Computed values

[r2SCAN+U] Pu4CaO12 (C2/m, no. 12): Pu 6d orbital occupancy per atom = 1.5, normalized first moment of the occupied Pu 6d projected density of states about the VBM = -3.85 eV, Pu 5f orbital occupancy per atom = 4.8, normalized first moment of the occupied Pu 5f projected density of states about the VBM = -2.04 eV, O 2p orbital occupancy per atom = 4.5, normalized first moment of the occupied O 2p projected density of states about the VBM = -3.01 eV
[r2SCAN] GaLaO3 (I4/mcm, no. 140): VB1–VB2 splitting = 0.32 eV
[r2SCAN] PbCo2Lu2 (Cmmm, no. 65): formation energy per atom = -0.3 eV/atom
[r2SCAN] Co3YbP2 (Pmmn, no. 59): magnitude of the Yb spin magnetic moment with spin-orbit coupling = 0.16 μB, total spin magnetic moment with spin-orbit coupling = 0.74 μB per formula unit
[r2SCAN + SOC] Ge2SeS (P21/m, no. 11) (remark: The undoped crystal's own electrons and holes change the coefficient by 10 μV/K or more up to 10¹⁸ per cm³ at 900 K, and the second set's often at heavier doping and lower temperature too. Those values hang on the gap, and on giving electrons and holes the same relaxation time. r2SCAN usually makes a gap too narrow. HSE06 gives these bands a gap of 1.52 eV): intrinsic Seebeck coefficient along the direction of highest electrical conductivity at 600 K = -475 uV/K, intrinsic Seebeck coefficient along the direction of highest electrical conductivity at 900 K = -370 uV/K, Seebeck coefficient S of the undoped material at 600 K along the axis of second-highest conductivity = -671 uV/K, Seebeck coefficient S of the undoped material at 900 K along the axis of second-highest conductivity = -474 uV/K, S (undoped, third-best conducting axis, 600 K) = -225 uV/K, S (undoped, third-best conducting axis, 900 K) = -83 uV/K
[HSE06] ErCsS2 (R-3m, no. 166): largest single-site spin moment (m_max) = 2.905 μB
[r2SCAN] DyMnGa (P-62m): Ga 4p orbital occupancy per atom = 2.8, normalized first moment of the occupied Ga 4p projected density of states about EF = -1.91 eV
[r2SCAN+rVV10] CdHgTe2 (R3m, no. 160): modulus of elasticity in shear = 13 GPa, E-modulus = 36 GPa
[HSE06] RhPt2MgO6 (Cmmm, no. 65): calculated energy gap = 0.2 eV
[vdW-DF3-opt2] In3Ru (P42/mnm, no. 136): lattice parameter along the a axis = 7.032 Å, unit cell dimension c = 7.291 Å [lab value: a = 6.995, c = 7.236 Å (powder X-ray diffraction)]
[r2SCAN + SOC] C8H15B9O2Ru (P21, no. 4): r2SCAN gap with SOC = 3.29 eV
[r2SCAN] Zr36C18O12N (C2/m, no. 12), spin-paired calculation: calculated energy gap = 0.0 eV
[HSE06] In6WO12 (R-3), interstitial In (remark: further charges may be stable): triple donor level (3+/2+) above Ev = 3.39 eV, triple donor level (3+/2+) below Ec = 0.37 eV
[r2SCAN] GaPtMg2O6 (R3, no. 146), point defect V_O^{0} (site 1 of 2), 40-atom host supercell: DOS within ~0.4 eV of EF = 0.378 states/eV per atom
[r2SCAN] Ga4NiMnSc2 (Amm2, no. 38): unscreened plasma frequency = 2.70 eV, root mean square (RMS) electron velocity on the Fermi surface = 3.86 ×10⁵ m/s, product of resistivity and mean free path = 28.5 ×10⁻¹⁶ Ω m², lowest Drude plasma frequency = 1.47 eV, maximum plasma frequency = 3.14 eV, figure of merit ρλ along the optimal transport axis = 21.4 ×10⁻¹⁶ Ω m²
[PBEsol] RaLi2SiS4 (I-42m, no. 121), (100) slab, film thickness 6.6 Å: surface ionization potential = 5.9 eV